Calculated properties

| Formula | Space group | System | Theory | Harmonic phonon heat capacity at 298 K calculated with a machine-learned potential [J/(mol K)] | measured |
|---|---|---|---|---|---|
| NaBF4 | I41/a | - | a learned potential, harmonic, at constant volume, on a structure that the potential relaxed and DFT didn't | 106.2 | NaBF4 (Cmcm): heat capacity = 120.3 J/(mol K) (298.15 K, evaluated compilation) |
| Li4CaSeS2 | R-3m, #166 | - | a learned potential, harmonic, at constant volume, on a structure that the potential relaxed and DFT didn't | 172.0 | - |
| Mg5ScAl7Si5N18 | P1 | - | a learned potential, harmonic, at constant volume, on a structure that the potential relaxed and DFT didn't | 544 | - |
| Ba3ZrO5 | P4/mmm, #123 | - | a learned potential, harmonic, at constant volume, on a structure that the potential relaxed and DFT didn't | 195.3 | - |
| KCu3Te3 | Pm-3n, #223 | element: K | a learned potential, harmonic, at constant volume, on a structure that the potential relaxed and DFT didn't | 169.4 | - |
| monocalcium aluminate (CaAl2O4) | P2_1/c, #14 | - | a learned potential, harmonic, at constant volume, on a structure that the potential relaxed and DFT didn't | 119.0 | heat capacity = 120.8 J/(mol K) (298.15 K) |
| ZrTa2H6 | I4/mmm, #139 | element: H | a learned potential, harmonic, at constant volume, on a structure that the potential relaxed and DFT didn't | 83.7 | - |
| Na2Mn5Ge2O10 | C2 | - | a learned potential, harmonic, at constant volume, on a structure that the potential relaxed and DFT didn't | 370 | - |